{"formula": "IrO2", "case": "sheet, two layers, parallel, O over a deeper O", "xc": "DFT (LDA)", "D(E) averaged from about 0.2 eV below to about 0.2 eV above EF [states/eV per atom]": 0.825, "binding energy per unit area between the two layers [J m-2]": 0.469}
{"formula": "hexagonal PtGe", "sg": "P6₃/mmc, hexagonal", "xc": "vdW-DF-cx", "D(E) averaged from about 0.2 eV below to about 0.2 eV above EF [states/eV per atom]": 0.465, "average vF [10⁵ m/s]": 7.510, "total energy with respect to the Pnma structure [meV atom⁻¹]": 63.86}
{"formula": "trigonal ZrU₃P₂N₄", "sg": "P3̄m1, trigonal", "xc": "DFT (r2SCAN)", "crystal density [g/cm^3]": 9.54, "ΔE vs. competing phases [meV atom⁻¹]": 0, "E_coh [eV/atom]": 6.41, "electronic DOS g(EF) [per eV per atom]": 0.42}
{"formula": "rhombohedral TlBO₃", "sg": "R3̄c, rhombohedral", "xc": "DFT (r2SCAN)", "theoretical minimum direct band gap [eV]": 1.81}
{"formula": "Na5Fe6Ge2As4", "sg": "Cm", "xc": "DFT (r2SCAN)", "E_f [eV/atom]": -0.23}
{"formula": "tetragonal Mn₂ZrP₂", "sg": "I4/mmm, tetragonal", "case": "double counting: fixed, kelvin: 600", "xc": "PBEsol+DMFT at 600 K with a fixed double counting, paramagnetic", "paramagnetic DMFT band gap [eV]": 0.0, "correlation-induced mass enhancement calculated with DMFT": 2.1, "coefficient of the T-linear electronic heat capacity per formula unit in DMFT [mJ/(mol K²)]": 39.6, "largest screened local moment along one axis from paramagnetic DMFT [μ_B]": 1.0, "largest equal-time local moment along one axis in DMFT [μ_B]": 2.14}
{"formula": "monoclinic CaCdSe₂O₆", "sg": "P2₁/c, monoclinic", "xc": "DFT (r2SCAN)", "magnetization M [μ_B/atom]": 0.00}
{"formula": "CuInP2S6", "sg": "Cc", "xc": "DFT-PBE", "magnetization M [μ_B/atom]": 0.00}
{"formula": "triclinic ThTe₂Br₂", "sg": "P1̄, triclinic", "case": "gap: HSE06, wavelength: 589, thickness: 500", "xc": "an independent-particle absorption spectrum (r2SCAN, shifted to HSE06's gap)", "theoretical blueshift of the optical absorption onset from the electronic band gap [eV]": 0.11, "spread of the absorption onset energy E_onset between polarisations [eV]": 0.98, "optical absorption coefficient α at 589 nm [per μm]": 7.00, "photovoltaic efficiency limit for an absorber thickness of 500 nm [%]": 22.1, "refractive index at 589 nm": 2.72, "double refraction for 589 nm light": 0.783}
{"formula": "Ba2AlSi3", "sg": "P-6m2", "xc": "DFT (r2SCAN)", "E_f [eV/atom]": -0.44}
{"formula": "tetragonal AlIn₂Sb₂As", "sg": "I4̄m2, tetragonal", "xc": "DFT (r2SCAN)", "V/N [Å^3/atom]": 31.0}
{"formula": "trigonal Sn₃TeSe₅", "sg": "P31m, trigonal", "xc": "r2SCAN+rVV10", "V/N [Å^3/atom]": 27.5}
{"formula": "SrSi2", "sg": "P4332", "xc": "hybrid DFT (HSE06)", "theoretical band gap Eg [eV]": 0.00, "expt.": "band gap 0.04 eV (SrSi2 type, thermal gap from carrier density at 180-300 K, Hall carrier density)"}
{"formula": "tetragonal SrO₂", "sg": "I4/mmm, tetragonal", "xc": "DFT (r2SCAN)", "V/N [Å^3/atom]": 13.9, "expt.": "volume 13.76 Å³/atom (diffraction)"}
{"formula": "rhombohedral HfInCuO₄", "sg": "R3m, rhombohedral", "xc": "DFT (r2SCAN)", "magnetization M [μ_B/atom]": 0.00}
{"formula": "AlN", "case": "+1.2% uniaxial strain parallel to [11̄00]", "xc": "DFT-PBEsol", "theoretical minimum direct band gap [eV]": 3.988, "expt.": "unstrained AlN (wurtzite, P63mc): band gap 6.2 eV (298 K)"}
{"formula": "tetragonal SrN₂", "sg": "I4/mmm, tetragonal", "xc": "hybrid DFT (HSE06)", "theoretical minimum direct band gap [eV]": 1.70}
{"formula": "tetragonal Pd₂La₂O₅", "sg": "P4₂/m, tetragonal", "xc": "DFT-PBE", "crystal density [g/cm^3]": 7.35, "ΔE vs. competing phases [meV atom⁻¹]": -47, "E_coh [eV/atom]": 5.67, "expt.": "density 7.555 g/cm³ (powder, X-ray)"}
{"formula": "tetragonal Ni₂ScSi₂", "sg": "I4/mmm, tetragonal", "xc": "DFT-PBEsol", "lowest zone-centre optic mode frequency (negative when imaginary) [cm^-1]": 171.9}
{"formula": "rhombohedral Pb₄Ba₃Te₅Se₂", "sg": "R3̄m, rhombohedral", "xc": "r2SCAN with spin-orbit coupling", "VBM spin splitting (r2SCAN) [meV]": 0.000, "Rashba spin-orbit coupling strength at the top of the valence band in r2SCAN [eV Å]": 0.00, "CB-edge spin splitting Δc from r2SCAN [meV]": 0.000, "Rashba parameter at the conduction band minimum (r2SCAN) [eV Å]": 0.00, "valley splitting energy at the top of the valence band with the r2SCAN meta-GGA [meV]": 0.000}
{"formula": "cubic Mg₂Si", "xc": "HSE03", "theoretical minimum direct band gap [eV]": 2.424, "expt.": "smallest direct gap 2.17 eV"}
{"formula": "cubic Pb", "sg": "Fm3̄m, cubic", "xc": "r2SCAN+rVV10", "D(E) averaged from about 0.2 eV below to about 0.2 eV above EF [states/eV per atom]": 0.474, "average vF [10⁵ m/s]": 14.91}
{"formula": "LiAuGe", "sg": "P63/mmc", "xc": "DFT-PBEsol", "remark": "without LO-TO splitting", "highest Γ-point phonon frequency [cm^-1]": 346}
{"formula": "monoclinic CoMn₂Ge₂", "sg": "P2₁/m, monoclinic", "xc": "DFT (r2SCAN)", "V/N [Å^3/atom]": 14.4}